First-principles data

r²SCAN+U gives the neutral strontium vacancy in Sr3ScCrO6 [R-3c] (Sr-rich conditions) a defect formation energy of 7.05 eV.
DFT (r2SCAN) predicts that vanadium diboride [R-3m] (-1.6% uniaxial strain parallel to [0001]) has an average volume per atom of 8.2 Å3/atom. When unstrained VB2 (P6/mmm) is measured, the volume is 7.93 Å³/atom (295 K, diffraction).
DFT (r2SCAN) predicts that LiZr2Rh3 [P4/mmm] has a heat of formation of -0.74 eV atom⁻¹.
r²SCAN + SOC gives electrons in BaP4Te2 [Pnma] a S (300 K, doping 1e+18 cm⁻³) of -430 uV/K, a S (300 K, doping 1e+19 cm⁻³) of -240 uV/K, a S (300 K, doping 1e+20 cm⁻³) of -102 uV/K and a S (300 K, doping 1e+21 cm⁻³) of -48 uV/K.
DFT (LDA) predicts that α-lead(II) oxide [P4/nmm] ((110) biaxial strain, ε = +3%) has a frequency of the lowest Γ-point optical mode (negative values denote imaginary frequencies) of 80.72 1/cm.
DFT (PBEsol) predicts that Sr6AlFeO2 [Fm-3m] (-1.5% [111] uniaxial strain, lateral dimensions fixed) has a frequency of the lowest Γ-point optical mode (negative values denote imaginary frequencies) of -37.98 1/cm.
SCAN gives Ta2Nb2GeP7 [P1] a computed bandgap of 0.00 eV.
hybrid DFT (HSE06) predicts that thallium substituting for silicon in a-Si40N40O20 (remark: this method failed its lab check in oxides; a learned potential made the glass) has a site-to-site standard deviation of the ε(0/-1) transition level relative to the valence band maximum of 0.47 eV and a site-to-site standard deviation of the ε(-1/-2) transition level relative to the valence band maximum of 0.57 eV.
r²SCAN+U predicts that Sr4Fe4O11 [Cmmm] has a highest phonon frequency ω_max of 699 1/cm, a highest zone-center longitudinal optical phonon frequency of 698 1/cm, an average phonon frequency ⟨ω⟩ of 305 1/cm, a Debye temperature from the mean phonon frequency of 585 K, a largest phonon band gap of 0 1/cm and an E_ZPE of 56.7 meV atom⁻¹.
r²SCAN shifted to the HSE06 gap gives Li2V2O5F2 [Cc] a long-wavelength refractive index of 2.10, a clamped-ion dielectric permittivity ε(∞) of 4.42, an index of refraction at 589 nm of 2.22, an optical birefringence (λ → ∞) of 0.208, a double refraction for 589 nm light of 0.242 and an Abbe's number of 12.
r²SCAN+U predicts that CoGa2TeO6 [C2/c] has a Co 3d electron count per atom (filled states) of 7.2, a centre of gravity of the occupied Co 3d states with respect to the top of the valence band of -2.63 eV, a Ga 4s electron count per atom (filled states) of 0.5, a centre of gravity of the occupied Ga 4s states with respect to the top of the valence band of -6.24 eV, a Ga 4p electron count per atom (filled states) of 0.8 and a centre of gravity of the occupied Ga 4p states with respect to the top of the valence band of -4.13 eV.
DFT (LDA) gives Y2Ni2Sn [Immm] a computed bandgap of 0.00 eV.